According to HSE06, RbTeO2F in #11 has a calculated Eg (direct) of 4.39 eV. According to HSE06, In6MoO12 in #148 has a calculated Eg (direct) of 3.72 eV. As measured, KTaN2 (Pbca) has a band gap of 2.5 eV (powder, diffuse reflectance). According to HSE06, KTaN2 in #129 has a calculated Eg (direct) of 1.04 eV. At the HSE06 level, KAu3Te2 in #164 shows a calculated Eg (direct) of 2.11 eV. According to HSE06, KBa2NH2 in #164 has a calculated Eg (direct) of 2.19 eV. At the HSE06 level, BaGeSe3 in #36 shows a calculated Eg (direct) of 1.96 eV. At the HSE06 level, Zr(HPO3)2 in #164 shows a calculated Eg (direct) of 6.08 eV. According to HSE06, FeAl3O6 in #6 has a calculated Eg (direct) of 3.85 eV. According to HSE06, SrCuAs in #194 has a calculated Eg (direct) of 0.89 eV. According to PBE+U, Ac2MnPoO6 in #225 has a calculated Eg (direct) of 1.30 eV. According to HSE06+D3, Pt4S3Br2 in I-4m2 has a calculated Eg (direct) of 2.17 eV, a calculated density of 9.44 g/cm³ and a decomposition energy (negative if stable) of 4 meV per atom. At the HSE06 level, NaAlI4 in #31 shows a calculated Eg (direct) of 4.30 eV. At the r2SCAN+U level, RbCoFe3O7 in #143 shows a calculated Eg (direct) of 0.74 eV. At the r²SCAN level, Ce4H(NH2)3N4 in #8 shows a calculated Eg (direct) of 1.53 eV. At the HSE06 level, LiBePO4 in #7 shows a calculated Eg (direct) of 8.54 eV, a calculated density of 2.64 g/cm³ and a decomposition energy (negative if stable) of 10 meV per atom. At the HSE06 level, CsLaCdTe3 in #63 shows a calculated Eg (direct) of 2.45 eV. At the HSE06 level, NaZnAs in #29 shows a calculated Eg (direct) of 1.33 eV. According to HSE06, BiIrS in P213 has a calculated Eg (direct) of 1.77 eV. According to HSE06, LiCu2SbS4 in I-42m has a calculated Eg (direct) of 1.50 eV, a calculated density of 3.91 g/cm³ and a decomposition energy (negative if stable) of -1 meV per atom. At the HSE06 level, PbHfF6 in #11 shows a calculated Eg (direct) of 7.09 eV. At the r²SCAN level, FeCr3S6 in #146 shows a calculated Eg (direct) of 0.78 eV. At the HSE06 level, PtHfO4 in Cmmm shows a calculated Eg (direct) of 2.22 eV. At the HSE06 level, RbMn2AlO6 in #148 shows a calculated Eg (direct) of 4.25 eV. According to HSE06, cubic LiZnSb has a calculated Eg (direct) of 1.60 eV.